First-principles data

antiperovskite Ti₃AlC, C 1s core level / HSE06 / binding energy from the Fermi level 281.86 eV
RbCuMn₂Cl₈ (space group P-3) / HSE06 / computed least direct gap 0.90 eV
HfAuCu₄ (space group F-43m) / WC / lowest optical phonon at the zone centre (negative if imaginary) 109.5 cm⁻¹
diamond(111)/TiAl interface / r2SCAN / interface energy 2.16 J/m²
Zr₂TiGa (space group P4/mmm) / r2SCAN / states at the Fermi level per eV per atom of its element (Zr 4d) 0.52 / states at the Fermi level per eV per atom of its element (Ti 3d) 0.29 / states at the Fermi level per eV per atom of its element (Ga 4s) 0.009 / states at the Fermi level per eV per atom of its element (Ga 4p) 0.24
Cs₂ReCl₆ (space group Fm-3m) / SCAN / computed band gap 1.86 eV
KPr2TaO6 (space group C2/m) / r2SCAN / mean Bader charge (K) 0.84 e / mean Bader charge (Pr) 2.23 e / mean Bader charge (Ta) 2.85 e / mean Bader charge (O) -1.36 e
Y₅HfIr₆ (space group Cmmm) / r2SCAN / states at the Fermi level 0.34 per eV per atom
AgGaS₂ (space group Pna2₁), at 300 K / r2SCAN / lattice thermal conductivity (a) 0.95 W/(m K) / lattice thermal conductivity (b) 0.97 W/(m K) / lattice thermal conductivity (c) 0.98 W/(m K) [lab value: AgGaS2 (I-42d): thermal conductivity = 1.5 W/(m K) (in the basal plane, 300 K), thermal conductivity = 1.4 W/(m K) (along c, 293 K)]
YSi₂ (space group I4₁/amd), on the lattice of USi2 / HSE06 / density of states within about 0.2 eV of the Fermi level 0.300 states/eV per atom
MgNi2Al (space group Fm-3m) / SG4 / volume 12.6 Å³ per atom
VFe₂ (space group Fd-3m) / PBEsol+DMFT / largest lasting moment of a d shell in the paramagnet 0.530 μB / largest instantaneous moment of a d shell 1.944 μB / mass enhancement of the quasiparticles 1.656
Li2VO2(PO4) (space group Pna21), electrons / r2SCAN+SOC (remark: The electrons are so heavy that they may hop rather than move in bands, which the calculation assumes) / highest power factor over relaxation time (300 K) 5.8 ×10¹⁰ W/(m K² s) / highest power factor over relaxation time (600 K) 5.5 ×10¹⁰ W/(m K² s) / highest power factor over relaxation time (900 K) 4.8 ×10¹⁰ W/(m K² s)
GeSiC2 (space group R3m), +3.6% shear strain between [1-100] and [0001] / PET-OMat-S (machine-learned potential) / energy relative to the unstrained cell 5.076 meV/atom / shear stress 3.836 GPa
S (space group P3₂21) / r2SCAN+rVV10 / gap slope with pressure -154 meV/GPa / computed gap slope with log volume 1.99 eV / computed least direct gap slope with log volume 2.05 eV / hydrostatic bulk modulus 12.9 GPa [lab value: S (orthorhombic, Fddd): pressure slope of the gap = -74 meV/GPa (298 K, indirect gap, up to 25 GPa, optical absorption), bulk modulus = 7.61 GPa]
La4P2TeSe (space group P2/m) / r2SCAN+rVV10 / formation energy -2.01 eV per atom
La₅Rh₂Sb (space group I4/mcm) / r2SCAN / states at Fermi level with spin-orbit coupling 0.71 per eV per atom
MnRuRhSn (space group F-43m) / r2SCAN / shear modulus 90.5 GPa / Young's modulus 235 GPa / Poisson ratio 0.30 / density 10.3 g/cm³ / hydrostatic bulk modulus 194 GPa / universal anisotropy index 0.54
Sc₄Cu₃Al (space group P4/mmm) / r2SCAN / colour CIELAB (L*) 71 / colour CIELAB (a*) 2 / colour CIELAB (b*) 3 / colour CIELAB (C*) 4
CsAgSrBr4 (space group P21/m) / HSE06 / computed least direct gap 4.27 eV / computed band gap with spin-orbit coupling 4.15 eV
Ba2Pd3PtIn4 (space group P-4m2) / r2SCAN / field gradient Vzz (Ba) 1.58 ×10²¹ V/m² / quadrupole coupling size (Ba) 9.02 MHz / highest NQR line (Ba) 4.52 MHz
Y₂RuB₁₀ (space group Pbam) / r2SCAN / states at the Fermi level per eV per atom of its element (Y 4d) 0.18 / states at the Fermi level per eV per atom of its element (Ru 4d) 0.28 / states at the Fermi level per eV per atom of its element (B 2p) 0.053
CaMnSnO₄ (space group Imma) / HSE06 / computed least direct gap 1.96 eV / computed band gap with spin-orbit coupling 1.96 eV
Ba₃ScB₉O₁₈ (space group P6₃/m) / r2SCAN (remark: has imaginary modes) / electronic permittivity 2.92 / refractive index 1.71 / birefringence 0.111 / reflectance below the gap 0.068 / electronic polarisability 34.0 Å³ per formula unit / highest polar longitudinal frequency 1529 cm-1
KCuFe(PO₄)₂ (space group P2₁/c) / r2SCAN+U / largest spin moment within a sphere 4.04 μB / best other order less best altermagnet -5.1 meV per magnetic atom
NaScIn₂F₆ (space group R3m) / r2SCAN / field gradient Vzz (Na) 0.23 ×10²¹ V/m² / field gradient's asymmetry (Na) 0.00 / quadrupole coupling size (Na) 0.575 MHz / highest NQR line (Na) 0.288 MHz / field gradient Vzz (Sc) 0.53 ×10²¹ V/m² / field gradient's asymmetry (Sc) 0.00
Sn5SiN8 (space group R-3m) / AM05 / hole mass (harmonic mean over directions) 0.783 m_e / energy of mixing from Si3N4 and Sn3N4 in the Fd-3m structure 85.02 meV/atom
NiPt₃Ge₂ (space group Ibam) / r2SCAN / plasma frequency 2.96 eV / rms Fermi velocity 4.94 ×10⁵ m/s / resistivity times mean free path 30.7 ×10⁻¹⁶ Ω m² / lowest plasma frequency 2.57 eV / highest plasma frequency 3.33 eV / resistivity times mean free path along best axis 22.4 ×10⁻¹⁶ Ω m²
RbGd₂CuS₄ (space group Cmcm) / r2SCAN and PBEsol / strongest infrared line 178 cm-1 / strongest infrared line's intensity 920 km/mol / total infrared intensity 3003 km/mol / highest polar longitudinal frequency 325 cm-1
Mg₃ZnS₄ (space group P-43m), vacant sulfur site (VS) / r2SCAN with HSE06 band edges / unpaired electrons (charge +2) 0.00 / unpaired electrons (charge +1) 1 / unpaired electrons (charge 0) 0.00 / unpaired electrons (charge -1) 1
RaPbSe2 (space group R-3m) / PET-MAD-S 1.6 (machine-learned potential) / lowest optical phonon at the zone centre (negative if imaginary) 45.59 cm⁻¹
YRhSb2 (space group P4/nmm) / r2SCAN / volume 23.0 Å³ per atom